Computed values

With PBE+D3(BJ), we obtain for brucite (MgH2O2) (-0.5% uniaxial strain along [11-20]) a mean atomic volume of 7.9 Å3/atom. In the lab, unstrained MgH2O2 (P-3m1) shows a volume of 8.20 Å³/atom (diffraction). Calculations on tetragonal GdPdAl3 (space group I4mm, No. 107) with r2SCAN yield a formation energy of -0.71 eV/atom.